Calculated properties

We ran r²SCAN on Ge1 S2 (I-42d, tetragonal) and found that its mean atomic volume V_at (T = 300 K) is 24.52 Å³ per atom, its density at 300 K is 3.09 g/cm^3, its static bulk modulus B_0 is 22 GPa, its bulk modulus of elasticity at 0 K is 22 GPa, its bulk modulus of elasticity at 300 K is 21 GPa and its isobaric heat capacity at 300 K is 66.0 J/(mol K). In experiments on Ge1 S2 (I-42d), the volume is 22.88 Å³/atom (diffraction). In experiments on Ge1 S2 (amorphous), the bulk modulus is 13.5 GPa. In experiments on Ge1 S2 (phase not stated), the density is 3.01 g/cm³ and the heat capacity is 15.702 cal/(mol K) (298 K).